{"formula": "HgZn₃Se₄", "sg": "I4̄2m", "xc": "r²SCAN", "CBM effective mass [m_e]": 0.10}
{"formula": "Ni₂SbTe₂", "sg": "P3̄m1", "xc": "r2SCAN+rVV10, from the Fermi surface", "⟨ħω_p⟩ [eV]": 4.43}
{"formula": "K₂Se₅", "sg": "Cmcm", "case": "compare: mixture", "xc": "RPBE", "volume calculated with the RPBE functional [Å^3/atom]": 33.22, "formation energy computed using the RPBE functional [eV/atom]": -0.530}
{"formula": "Li₂CrO₃", "sg": "C2/m", "case": "double counting: following, kelvin: 600", "xc": "PBEsol+DMFT at 600 K, paramagnetic", "paramagnetic bandgap Eg calculated with DMFT [eV]": 0.0, "largest long-lived local moment along one axis in paramagnetic DMFT [μB]": 1.9, "largest unscreened (instantaneous) local moment along one axis within DMFT [μB]": 2.31}
{"formula": "Hf₄Al₃Pb", "sg": "Pmm2", "xc": "PBEsol", "magnetic moment per atom [μ_B/atom]": 0.00}
{"formula": "TaNbN", "sg": "P4/nmm", "xc": "PBEsol", "basal-plane ρλ [10⁻¹⁶ Ω m²]": 6.844, "ρ × λ parallel to the c axis [10⁻¹⁶ Ω m²]": 29.56, "ν (Hill average)": 0.311, "polycrystalline longitudinal sound velocity [km s⁻¹]": 5.887, "polycrystalline transverse sound velocity [km s⁻¹]": 3.084, "Debye temperature from elastic wave velocities [K]": 438.4}
{"formula": "Y3Sn5Bi2", "sg": "Cmmm", "xc": "r2SCAN+rVV10", "magnetic moment per atom [μ_B/atom]": 0.00}
{"formula": "HgZnSiTe₄", "sg": "I4̄", "xc": "r²SCAN", "optical dielectric constant": 9.99}
{"formula": "BaThN₂", "sg": "P6₃/mmc", "xc": "r2SCAN+rVV10", "calculated density [g/cc]": 8.49, "formation energy ΔEcp relative to the most competing phases [meV per atom]": -112, "cohesion energy [eV/atom]": 6.04}
{"formula": "BaTh₄P₅", "sg": "R3̄m", "xc": "r²SCAN", "magnetic moment per atom [μ_B/atom]": 0.00}
{"formula": "hcp Zr", "xc": "PBE", "lowest Γ-point phonon frequency excluding acoustic modes (imaginary reported as negative) [cm^-1]": 72.35}
{"formula": "Mg₄Se₃S", "sg": "R3m", "xc": "r2SCAN+rVV10", "calculated density [g/cc]": 3.03, "formation energy ΔEcp relative to the most competing phases [meV per atom]": 40, "cohesion energy [eV/atom]": 3.80}
{"formula": "Na₂BiTaO₆", "sg": "R3", "xc": "r2SCAN+rVV10", "E_f [eV/atom]": -2.09}
{"formula": "Ta2Si", "sg": "I4/mcm", "xc": "r2SCAN+rVV10", "spectral width of the hyperbolic region [eV]": 0.00, "CIELAB chroma C*ab": 1, "CIELAB lightness": 77, "redness (a*)": -1, "b* value": 0.00, "smallest eigenvalue of the plasma frequency tensor [eV]": 3.35}
{"formula": "ScCuGe", "sg": "P6̄2m", "xc": "r2SCAN+rVV10", "E_f [eV/atom]": -0.72}
{"formula": "KScTe₂", "sg": "R3̄m", "xc": "r2SCAN+rVV10", "calculated density [g/cc]": 4.41, "cohesion energy [eV/atom]": 4.02}
{"formula": "Ti₂InC", "sg": "P6₃/mmc", "case": "at 2.5 GPa", "xc": "PBEsol", "phonon-limited in-plane resistivity ρab at room temperature [micro-ohm cm]": 8.247, "300 K lattice-scattering resistivity along c [micro-ohm cm]": 37.81, "electron-phonon coupling constant λ": 0.126, "mean free path of electrons at room temperature [nm]": 19.07, "experiment": "Ti2InC (P63/mmc) at ambient pressure: resistivity = 20 μΩ cm (300 K)"}
{"formula": "BeSb₂", "sg": "P3̄m1", "xc": "r2SCAN+rVV10", "magnetic moment per atom [μ_B/atom]": 0.00}
{"formula": "Ba₄Pd₁₁Cd₂H₂", "sg": "R3̄m", "xc": "r²SCAN", "theoretical band gap [eV]": 0.00}
{"formula": "Gd2SbAs", "sg": "R-3m", "xc": "r2SCAN+rVV10", "calculated density [g/cc]": 7.68, "formation energy ΔEcp relative to the most competing phases [meV per atom]": 19, "cohesion energy [eV/atom]": 5.15, "density of states at the Fermi level [per eV per atom]": 0.13}
{"formula": "Ni₃TeO₆", "sg": "R3", "xc": "PBEsol", "remark": "not the ground state", "E_f [eV/atom]": -0.82, "experiment": "formation enthalpy = -1265 kJ/mol (powder, 298 K, transpiration vapour pressure)"}
{"formula": "anatase-type SnO₂", "sg": "I4₁/amd", "xc": "PBEsol", "remark": "without LO-TO splitting", "maximum zone-center phonon frequency (no LO-TO splitting) [cm^-1]": 722, "experiment": "SnO2 (rutile (cassiterite), P42/mnm): highest zone-centre phonon = 773 cm⁻¹ (Raman)"}
{"formula": "AlB2-type LuB₂", "xc": "r²SCAN", "lowest Γ-point phonon frequency excluding acoustic modes (imaginary reported as negative) [cm^-1]": 344.6}
{"formula": "CrSCl", "sg": "Pmmn", "xc": "r2SCAN+rVV10", "largest principal effective mass of holes [m_e]": 2.49, "energy separation between the highest and second-highest valence bands at the VBM k-point [eV]": 0.45, "minimum CB to CB+1 separation ΔE_min around the CBM [eV]": 0.00, "smallest energy separation to the next band among states near the valence band maximum [eV]": 0.28}
{"formula": "AlBN₂", "sg": "P4̄m2", "case": "-2% biaxial strain in the (110) plane", "xc": "optB88-vdW", "orientationally averaged effective hole mass (harmonic average) [m_e]": 0.728, "elastic strain energy [meV per atom]": 10.04, "avg. in-plane stress (+ = tension) [GPa]": -9.937}
{"formula": "ScAlN₂", "sg": "P3m1", "xc": "r2SCAN+rVV10", "E_f [eV/atom]": -1.75}
{"formula": "TlIO₃", "sg": "R3m", "xc": "HSE06", "theoretical band gap [eV]": 3.67}
{"formula": "anti-Ruddlesden–Popper Ba₄As₂O", "xc": "r2SCAN+rVV10", "calculated density [g/cc]": 5.22, "formation energy ΔEcp relative to the most competing phases [meV per atom]": -26, "cohesion energy [eV/atom]": 4.35}
{"formula": "K2MgPd2", "sg": "P4/nmm", "case": "wavelength: 633, thickness: 10", "xc": "PBEsol", "smallest eigenvalue of the plasma frequency tensor [eV]": 2.67, "intermediate-to-maximum principal plasma frequency ratio": 1, "633 nm reflectivity [%]": 51, "plasmonic quality factor −ε1/ε2 at 633 nm": 0.59, "CIELAB lightness": 73, "redness (a*)": 6}
{"formula": "YPt₄Ge₁₂", "sg": "Im3̄", "xc": "PBEsol", "E_f [eV/atom]": -0.39}
{"formula": "Ni₆Fe₃Si₃O₁₆", "sg": "R3m", "xc": "r²SCAN", "calculated density [g/cc]": 5.31, "formation energy ΔEcp relative to the most competing phases [meV per atom]": 34, "cohesion energy [eV/atom]": 5.48, "density of states at the Fermi level [per eV per atom]": 0.31}
{"formula": "Th₃Pt₃Bi₄", "sg": "I4̄3d", "xc": "r²SCAN", "calculated density [g/cc]": 13.65, "formation energy ΔEcp relative to the most competing phases [meV per atom]": -134, "cohesion energy [eV/atom]": 5.43}